GeSiN2O (Cc, No. 9) by PBEsol → lowest optical phonon at the zone centre (negative if imaginary) 164.1 cm⁻¹, mean linear thermal expansion coefficient at 300 K 2.572 10⁻⁶/K, mean Grüneisen parameter at 300 K 0.370, heat capacity at constant pressure at 300 K 77.30 J/(mol K), entropy at 298.15 K 67.15 J/(mol K)
Heusler YCu2In (Fm-3m, No. 225) by PBEsol → lowest optical phonon at the zone centre (negative if imaginary) 107.7 cm⁻¹, mean linear thermal expansion coefficient at 300 K 15.88 10⁻⁶/K, mean Grüneisen parameter at 300 K 2.002, heat capacity at constant pressure at 300 K 100.28 J/(mol K), entropy at 298.15 K 160.36 J/(mol K)
alpha-MgH2 (P42/mnm), at 3 GPa by PBEsol → lowest optical phonon at the zone centre (negative if imaginary) 145.8 cm⁻¹, thermal expansion coefficient along the c axis at 300 K 6.269 10⁻⁶/K, heat capacity at constant pressure at 300 K 35.49 J/(mol K), entropy at 298.15 K 32.34 J/(mol K); vs experiment: MgH2 (P42/mnm) at ambient pressure: heat capacity = 35.4 J/(mol K) (single crystal, 298 K), standard entropy = 31 J/(mol K) (298 K)
Ca2AuBi (Fm-3m, No. 225) by PET-OMAD-S (machine-learned potential) → lowest optical phonon at the zone centre (negative if imaginary) 41.50 cm⁻¹, mean linear thermal expansion coefficient at 300 K 25.18 10⁻⁶/K, mean Grüneisen parameter at 300 K 2.254, heat capacity at constant pressure at 300 K 102.16 J/(mol K), entropy at 298.15 K 194.96 J/(mol K)
Cu3TaS2Te2 (Cmm2, No. 35) by PET-OMAD-S (machine-learned potential) → lowest optical phonon at the zone centre (negative if imaginary) 66.31 cm⁻¹, mean linear thermal expansion coefficient at 300 K 10.92 10⁻⁶/K, mean Grüneisen parameter at 300 K 0.730, heat capacity at constant pressure at 300 K 187.68 J/(mol K), entropy at 298.15 K 283.84 J/(mol K)
WC-type zirconium monotelluride (ZrTe) by PET-OMAD-S (machine-learned potential) → lowest optical phonon at the zone centre (negative if imaginary) 209.2 cm⁻¹, mean linear thermal expansion coefficient at 300 K 9.069 10⁻⁶/K, mean Grüneisen parameter at 300 K 1.552, heat capacity at constant pressure at 300 K 48.14 J/(mol K), entropy at 298.15 K 69.38 J/(mol K)
MgIr2In (Fm-3m, No. 225) by PET-OMAD-S (machine-learned potential) → lowest optical phonon at the zone centre (negative if imaginary) 124.9 cm⁻¹, mean linear thermal expansion coefficient at 300 K 9.890 10⁻⁶/K, mean Grüneisen parameter at 300 K 2.088, heat capacity at constant pressure at 300 K 95.08 J/(mol K), entropy at 298.15 K 137.60 J/(mol K)
HfO2 (hafnium(IV) oxide) (C2/m, No. 12) by PBEsol → lowest optical phonon at the zone centre (negative if imaginary) 76.02 cm⁻¹, mean Grüneisen parameter at 300 K 0.200, heat capacity at constant pressure at 300 K 57.72 J/(mol K), entropy at 298.15 K 63.03 J/(mol K); vs experiment: HfO2 (P21/c): heat capacity = 60.3 J/(mol K) (298.15 K, evaluated compilation); HfO2 (hafnia): standard entropy = 14.18 cal/(mol K) (298.15 K)
Sr2Au (Fm-3m, No. 225) by PBEsol → lowest optical phonon at the zone centre (negative if imaginary) 85.62 cm⁻¹, mean linear thermal expansion coefficient at 300 K 23.39 10⁻⁶/K, mean Grüneisen parameter at 300 K 1.588, heat capacity at constant pressure at 300 K 78.30 J/(mol K), entropy at 298.15 K 158.94 J/(mol K)
CoAs2 (cobalt diarsenide) (P2_1/c, No. 14) by PBEsol → lowest optical phonon at the zone centre (negative if imaginary) 100.6 cm⁻¹, mean linear thermal expansion coefficient at 300 K 7.774 10⁻⁶/K, mean Grüneisen parameter at 300 K 1.385, heat capacity at constant pressure at 300 K 68.40 J/(mol K), entropy at 298.15 K 78.15 J/(mol K); vs experiment: standard entropy = 92.9 J/(mol K) (298 K)
TaAl (P2_1/m, No. 11) by PET-OMAD-S (machine-learned potential) → lowest optical phonon at the zone centre (negative if imaginary) 110.5 cm⁻¹, mean linear thermal expansion coefficient at 300 K 7.686 10⁻⁶/K, mean Grüneisen parameter at 300 K 1.547, heat capacity at constant pressure at 300 K 45.60 J/(mol K), entropy at 298.15 K 58.34 J/(mol K); vs experiment: TaAl (phase not stated): linear thermal expansion coefficient = 11.43 10⁻⁶/K
Ge3C (R3m, No. 160) by PET-OMAD-S (machine-learned potential) → lowest optical phonon at the zone centre (negative if imaginary) 80.52 cm⁻¹, mean linear thermal expansion coefficient at 300 K 6.934 10⁻⁶/K, thermal expansion coefficient across the c axis at 300 K 11.92 10⁻⁶/K, thermal expansion coefficient along the c axis at 300 K -3.036 10⁻⁶/K, mean Grüneisen parameter at 300 K 0.946, heat capacity at constant pressure at 300 K 84.48 J/(mol K)
TiRuAl2 (P-6m2, No. 187) by r2SCAN → lowest optical phonon at the zone centre (negative if imaginary) 142.9 cm⁻¹, mean linear thermal expansion coefficient at 300 K 8.061 10⁻⁶/K, thermal expansion coefficient across the c axis at 300 K 7.750 10⁻⁶/K, thermal expansion coefficient along the c axis at 300 K 8.683 10⁻⁶/K, mean Grüneisen parameter at 300 K 1.449, heat capacity at constant pressure at 300 K 91.52 J/(mol K)
CuCdGaS3 (Cm) by r2SCAN → lowest optical phonon at the zone centre (negative if imaginary) 57.97 cm⁻¹, mean linear thermal expansion coefficient at 300 K 7.609 10⁻⁶/K, mean Grüneisen parameter at 300 K 0.929, heat capacity at constant pressure at 300 K 137.10 J/(mol K), entropy at 298.15 K 194.58 J/(mol K)
In2GaAlP4 (P-4m2, No. 115) by PBEsol → lowest optical phonon at the zone centre (negative if imaginary) 61.88 cm⁻¹, mean linear thermal expansion coefficient at 300 K 4.301 10⁻⁶/K, mean Grüneisen parameter at 300 K 0.606, heat capacity at constant pressure at 300 K 176.24 J/(mol K), entropy at 298.15 K 224.40 J/(mol K)
Be4CdSSe4 (Imm2, No. 44) by PBEsol → lowest optical phonon at the zone centre (negative if imaginary) 61.20 cm⁻¹, mean electronic relative permittivity 6.296, mean linear thermal expansion coefficient at 300 K 6.541 10⁻⁶/K, mean Grüneisen parameter at 300 K 0.783, heat capacity at constant pressure at 300 K 206.2 J/(mol K), entropy at 298.15 K 248.7 J/(mol K)